Calculated properties

According to r²SCAN, hexagonal In1 Pt1 Y1 (space group P6̄2m) has a crystal density of 10.18 g cm⁻³, a ΔE vs. competing phases of -73 meV atom⁻¹, a cohesive energy of the solid of 5.19 eV per atom and a density of states at the Fermi energy of 0.82 per eV per atom.
According to r²SCAN+rVV10, KLiCu2Te2 (space group P-3m1) has a net spin moment of 0.0 Bohr magnetons per atom.
At the r²SCAN level, monoclinic Cu1 Zr2 (space group C2/m) shows a crystal density of 6.99 g cm⁻³, a ΔE vs. competing phases of 45 meV atom⁻¹, a cohesive energy of the solid of 5.17 eV per atom and a density of states at the Fermi energy of 0.93 per eV per atom.
At the GGA-PBE level, hexagonal B1 Dy1 Pt2 (space group P6₂22) shows a mean atomic volume of 16 Å³ per atom.
According to rev-vdW-DF2, cubic Cl6 In2 Zr1 (space group Fm3̄m) has a crystal density of 3.58 g cm⁻³ and a ΔE vs. competing phases of -52 meV atom⁻¹.
According to GGA-PBEsol, tetragonal Ca1 Cu2 Si2 (space group I4/mmm) has a ρλ along the c-axis of 9.593 10⁻¹⁶ Ω m².
According to r²SCAN, tetragonal Th1 Zn4 (space group I4/mmm) has an electrical resistivity at 300 K of 20 micro-ohm cm.
According to r²SCAN, Gd2O (space group R-3m) has a mean atomic volume of 22 Å³ per atom.
At the r²SCAN+U level, Na2NiCoO4 (space group P2/m) shows a mean atomic volume of 10 Å³ per atom.
According to GGA-PBE, Lu4O4NCl (space group P-3m1) has a crystal density of 8.95 g cm⁻³, a ΔE vs. competing phases of 118 meV atom⁻¹ and a cohesive energy of the solid of 6.50 eV per atom.
According to r²SCAN, hexagonal In1 Ni2 Tm1 (space group P6₃/mmc) (spin-paired calculation) has an enthalpy of formation of -0.4 eV per atom.
According to r²SCAN, alpha-GeTe (space group R3m) (+2.4% biaxial strain in the (0001) plane) has a cell parameter a of 4.287 Å, a unit-cell edge length c of 10.76 Å, a crystal density of 5.826 g cm⁻³, a nearest-neighbor distance averaged over all atoms of 2.851 Å, a minimum first-shell coordination distance d_min of Te of 2.851 Å and a maximum distance from Te to its first-shell neighbors of 3.292 Å. When unstrained GeTe (rhombohedral, R3m) is measured, a = 4.17, c = 10.66 Å and the density is 6.19 g/cm³.
According to r²SCAN+D3(BJ), a two-dimensional crystal of monoclinic Hf1 S1 Se1 (space group P2₁/m) (3 layers thick) has a cleaving energy of 0.3 J/m².
At the r²SCAN+rVV10 level, orthorhombic Cs1 Ge1 I3 (space group Amm2) shows a mean atomic volume of 42 Å³ per atom. Experiment gives Cs1 Ge1 I3 (R3m) a volume of 42.79 Å³/atom (293 K, diffraction).
At the r²SCAN level, rhombohedral Hf2 N3 Nb1 (space group R3m) shows a crystal density of 12.06 g cm⁻³, a ΔE vs. competing phases of 46 meV atom⁻¹, a cohesive energy of the solid of 7.27 eV per atom and a density of states at the Fermi energy of 0.06 per eV per atom.
At the PBE+D3(BJ) level, a two-dimensional crystal of hexagonal Hf1 Se2 (space group P6₃/mmc) (3 layers thick) shows a cleaving energy of 0.4 J/m².
According to optB86b-vdW, alpha-Zr (remark: without LO-TO splitting) has a highest-frequency Γ mode without LO–TO splitting of 160 cm^-1.
According to HSE, zinc blende SiGe (+1% (001) biaxial strain, out-of-plane dimension fixed) has a theoretical direct gap E_g,dir of 2.358 eV.
At the GGA-PBE level, monoclinic Cr1 Eu2 O6 Ta1 (space group P2₁/c) shows a mean atomic volume of 12 Å³ per atom.
According to r²SCAN, orthorhombic Ba3 In2 Sn2 (space group Pmma) has a crystal density of 5.41 g cm⁻³, a ΔE vs. competing phases of 23 meV atom⁻¹, a cohesive energy of the solid of 3.23 eV per atom and a density of states at the Fermi energy of 0.30 per eV per atom.
At the QSGW level, rhombohedral Ag1 S2 Sc1 (space group R3m) shows a QSGW direct band gap of 3.60 eV.
At the HSE level, monoclinic P2 Ra2 S6 (space group P2₁/c) shows a theoretical E_gap of 4.2 eV.
At the r²SCAN level, rhombohedral Li2 S2 Zn1 (space group R3m) shows a mean atomic volume of 17 Å³ per atom.
At the r²SCAN level, Tm2CdGe2 (space group P4/mbm) shows a mean atomic volume of 21 Å³ per atom.